* Lu3RhPd2Ga3 in P-62m: DFT (r2SCAN) shear modulus 27 GPa, Young's modulus 75 GPa
* Sb4SeSTe4 in Pm: hybrid DFT (HSE06) calculated band gap 0.26 eV
* Hf2TaC3 in P-3m1: PET-OMAD-S (machine-learned potential) lowest optical phonon at the zone centre (negative if imaginary) 112.5 cm⁻¹
* KSO4 in P-1: r2SCAN+rVV10 density 2.60 g/cm³, energy above competing phases 77 meV/atom, cohesive energy 4.19 eV/atom [experimental value: density 2.5 g/cm³]
* Sr2BiTaO6 in P21: DFT (r2SCAN) hole mass in the heaviest direction 18.76 mₑ, holes' distance to the next band at their edge 0.67 eV, electrons' least distance to the next band, among the states near their edge 0.00 eV, holes' least distance to the next band, among the states near their edge 0.25 eV, distance from the electrons' edge to the other spin's 0.00 eV, distance from the holes' edge to the other spin's 0.00 eV
* edgarbaileyite (Hg6Si2O7), ultrathin sheet, 2 layers: HSEsol surface electron affinity 3.92 eV
* NaInF4 in R-3m, (11-20) surface, 5.8 Å film: DFT (LDA) surface electron affinity 4.98 eV
* Sb2N2Se3F12 in P1: r2SCAN+D4 volume 16.0 Å³ per atom
* Fe5Nb2O12 in R3: r2SCAN+rVV10 density 5.24 g/cm³, cohesive energy 5.90 eV/atom, states at Fermi level 0.318 per eV per atom
* rock-salt TaC in Fm-3m, +2.4% uniaxial strain along [001]: DFT (r2SCAN) resistivity from phonons at 300 K (in the basal plane) 20.33 μΩ cm, resistivity from phonons at 300 K (along c) 38.26 μΩ cm, electron-phonon coupling constant λ 1.244, electrons' mean free path at 300 K 3.094 nm [experimental value: unstrained TaC (NaCl type, Fm-3m): resistivity 30 μΩ cm; unstrained TaC (fcc, Fm-3m): resistivity 30 μΩ cm (293 K); unstrained TaC (rock salt, Fm-3m): electron–phonon coupling constant 0.65 (powder, by McMillan's formula, specific heat and Tc with McMillan formula)]
* Na3PSe2S2 in Fmm2: r2SCAN, of the electrons alone, at long wavelengths birefringence 0.082, refractive index 2.086
* rock salt magnesium monoxide: DFT-PBEsol Poisson's ratio (Hill average) 0.185, longitudinal speed of sound in a polycrystal 9.548 km/s, transverse speed of sound in a polycrystal 5.936 km/s, elastic Debye temperature 925.1 K [experimental value: Poisson's ratio 0.185 (isotropic average of measured elastic constants), longitudinal speed of sound 9.709 km/s (rock salt, 293 K, Hill average of single-crystal constants, resonance), transverse speed of sound 5.76 km/s (293 K), Debye temperature 940 K]